[r2SCAN+rVV10] Ta₂CrSe₆ in C2/m, #12: average Bader volume of Cr = 10.3 Å³, average Bader volume of Ta = 13.3 Å³, average Bader volume of Se = 27.9 Å³
[r2SCAN+U+rVV10] Cr₂O₅ in Pmmn, #59: electron effective mass parallel to the layers = 4.4 m_0, density of states effective mass for electrons = 10 m_0, 300 K effective density of conduction-band states NC = 7.9e+20 per cm³, E(next same-spin CB) − E(lowest CB) = 0.00 eV, effective mass of holes = 11 m_0, intralayer hole effective mass = 7.1 m_0
[r²SCAN] Sc₂CuO₄ in P4/mmm, #123: ρ = 4.70 g/cc, energy above the lowest-energy combination of other phases = 346 meV/atom, energy of cohesion = 5.96 eV/atom, DOS at the Fermi level = 0.19 per eV per atom
[r2SCAN+rVV10 shifted to the HSE06 gap] C9H5N3S in P-1: 589 nm refractive index along an indicatrix axis inclined at 26° to b = 1.57, n (λ = 589 nm, E at 12° to a) = 2.13, refractive index at 47° from [001] at a wavelength of 589 nm = 2.52
[r²SCAN] TcMgCa₃O₆ in R-3c, #167: bulk modulus = 121 GPa
[r2SCAN+rVV10 with HSE06 band edges] zirconia(110) [P2₁/c] on calcium metaborate (101) [Pbcn]: hole barrier from ZrO₂ into CaB₂O₄ = 0.99 eV, electron barrier from CaB₂O₄ into ZrO₂ = -1.03 eV
[r²SCAN] RbGaP4O12 in C2/m: first-neighbor distance r(P–O) = 1.47 Å, first-neighbor distance r(Ga–O) = 1.92 Å, first-neighbor distance r(Rb–O) = 2.91 Å
[r²SCAN] CsBe₂BO₃F₂ in R32, #155: first moment of the normalized cesium partial phonon density of states = 62 cm⁻¹, first moment of the normalized beryllium partial phonon density of states = 697 cm⁻¹, first moment of the normalized boron partial phonon density of states = 935 cm⁻¹, first moment of the normalized oxygen partial phonon density of states = 569 cm⁻¹, first moment of the normalized fluorine partial phonon density of states = 272 cm⁻¹
[r²SCAN] Bi₂PdZr₆ in P-62m, #189: product of resistivity and electron mean free path along the least favourable axis = 62.2 ×10⁻¹⁶ Ω m²
[r²SCAN] VRh4Pt4 in I4/mmm, (211) surface: surface energy per unit area = 2.48 J m⁻²
[r²SCAN] amorphous Fe–Zr–B–P (65 at.% Fe, 5 at.% Zr, 17 at.% B and 13 at.% P) (remark: a learned potential made the glass; this method failed its lab check): lattice component of the thermal conductivity at 300 K = 0.76 W/m-K
[r2SCAN+rVV10] silica(100) [P4₁2₁2] with a SiGe(110) [F-43m] overlayer: minimum interfacial distance = 1.67 Å
[SevenNet-l3i5 (machine-learned potential)] In5Ga3As8 in Pmm2, Pmm2 order with 38% unlike pairs (remark: without LO-TO splitting): highest Γ-point phonon frequency = 227 cm⁻¹
[r2SCAN+rVV10] MoYSbO₇ in P2₁/c, #14: V/N = 12.5 Å³/atom
[a hydrogen-like model (on r2SCAN's band mass)] GeSi₃ in P-4m2, #115, Alᵢ (remark: a hydrogen-like estimate): donor level below the CBM = 0.03 eV, ionisation energy of the defect's deepest level with respect to the closer band edge = 0.03 eV
[rVV10] C₄H₁₀N₂O₄ in Pccn, #56, +1% biaxial strain in the (010) plane: V/N = 8.6 Å³/atom [observed: unstrained C4H10N2O4 (Pccn): volume 8.60 Å³/atom (293 K, diffraction)]
[r2SCAN shifted to the HSE06 gap] Li2VHO2 in P-3m1: refractive index n (λ → ∞) = 2.20, high-frequency relative permittivity = 4.85, n at 589 nm = 2.43, double refraction at long wavelengths = 0.771, birefringence Δn at 589 nm = 1.222, direct optical absorption onset E_onset at 1 μm⁻¹ = 2.98 eV
[r²SCAN] IrRu₂V in Imm2, #44: heat of formation = -0.28 eV/atom
[HSE12] BiIr₂SbP₂ in P2₁, #4: calculated bandgap = 1.03 eV
[ensemble Monte Carlo (on r2SCAN's valleys corrected by HSE06)] MgLi₂Se₂ in P4₂/nmc, #137, bands: hse06, direction: fastest, kelvin: 300, field: 100, length: 50: maximum of the electron velocity–field curve = 1.42 10⁷ cm/s, field strength at which the electron drift velocity rises to 90% of its maximum = 120 kV/cm, drop in electron drift velocity from its peak to its value at twice the peak field = 12 %, electron vd (100 kV/cm) = 1.20 10⁷ cm/s, mean electron energy ⟨E⟩ (F = 100 kV/cm) = 0.099 eV, average electron velocity over the first 50 nm at 100 kV/cm = 1.15 10⁷ cm/s
[r²SCAN] LaBa₂SbO₆ in R-3, #148: EFG Vzz (Ba) = 3.86 ×10²¹ V/m², (Vxx − Vyy)/Vzz at the Ba site = 0.00, Ba quadrupolar coupling constant CQ (absolute value) = 22.0 MHz, highest-frequency Ba NQR line = 11.0 MHz, EFG Vzz (La) = 3.75 ×10²¹ V/m², (Vxx − Vyy)/Vzz at the La site = 0.00
[r²SCAN] Sn₄Pd₁₅Te in P4/mmm, #123: EFG Vzz (Te) = 13.9 ×10²¹ V/m², (Vxx − Vyy)/Vzz at the Te site = 0.00
[r²SCAN] CdPbLi₂F₈ in Cmmm, #65: V/N = 12.9 Å³/atom
[r2SCAN+rVV10] hafnium nitride (100) [Fm-3m] with a zirconium(0001) [P6₃/mmc] overlayer: work of separation (WoS) = 3.20 J m⁻², minimum interfacial distance = 2.35 Å, contact potential difference (CPD) = 2.23 eV